Experiment gives Mg3CdTe4 (alloy, F-43m) a band gap of 2.8 eV (film).
Q: What does DD-r2SCANH with spin-orbit coupling give for Mg3CdTe4 in P-43m?
A: The calculated bandgap is 3.09 eV.

Q: What does vdW-DF2 give for the (110) surface of MgIrRhAl in F-43m (8.5 Å film) (remark: doubtful)?
A: The mean density of states in a window of roughly ±0.2 eV centred on EF is 0.662 states/eV per atom.

Task: estimate the r2SCAN+U result for a (011)-oriented surface of jimboite (manganese orthoborate) (O-terminated, with MnO beneath).
Answer: out-of-plane displacement of outer oxygen atoms (positive away from the slab centre) -0.17 Å

Q: What does r2SCAN give for LaMn3AlN4 in P4/mmm?
A: The mass per unit volume is 6.22 g/cm^3, the formation energy with respect to competing phases is 327 meV/atom, the cohesive energy is 4.75 eV per atom and the electronic DOS g(EF) is 0.15 per eV per atom.

Task: estimate the r2SCAN result for the epsilon-Au3In (001) surface (terminated by 2 Au, with AuIn beneath).
Answer: specific surface energy 0.60 J/m²

Task: estimate the r2SCAN result for YZr2Rh2 in I4/mmm.
Answer: n(Y 4d) per atom summed over filled states 1.8, Y 4d-band center vs. EF (occupied states) -1.81 eV, n(Zr 4d) per atom summed over filled states 3.0, Zr 4d-band center vs. EF (occupied states) -2.10 eV, n(Rh 4d) per atom summed over filled states 8.3 and Rh 4d-band center vs. EF (occupied states) -2.92 eV

Q: What does r2SCAN give for the perovskite CaNbO3 (001) surface (terminated by 2 O, with O beneath)?
A: The out-of-plane displacement of outer oxygen atoms (positive away from the slab centre) is -0.22 Å.

Q: What does r2SCAN+rVV10 give for Cs2NiVSe4 in C2/c?
A: The cell volume per atom is 30.6 Å³/atom.

Q: What does r2SCAN give for titanium(IV) carbonate (Ti(CO3)2) in P21/c?
A: The nearest-neighbour C–O distance is 1.26 Å and the nearest-neighbour Ti–O distance is 1.91 Å.

Task: estimate the r2SCAN result for Rh2SiSb in P21/m.
Answer: unscreened Drude plasma energy 3.78 eV, minimum unscreened plasma energy over polarizations 2.51 eV, lowest plasmon frequency 19.51 eV, solar absorptivity of the opaque material 49 %, fraction of daylight transmitted by a 10-nm-thick film 22 % and hyperbolic bandwidth 0.00 eV

Q: What does r2SCAN give for AgCuHgGeS4 in I-4 (at 300 kelvin)?
A: The lattice component of thermal conductivity (κl) is 0.82 W/m·K, the lattice thermal conductivity without isotope scattering is 0.83 W/m·K, the κ_lat (grain size 100 nm) is 0.63 W/m·K, the lattice contribution to the thermal diffusivity is 0.46 mm²/s, the CV is 1.78 MJ/(m³ K) and the heat-capacity-weighted anharmonic linewidth-to-frequency ratio in percent is 4.3.

Task: estimate the r2SCAN result for NaZn(CO3)(OH) in Pc (at 300 K).
Answer: third-order force as a percentage of the second-order force for classical thermal displacements 15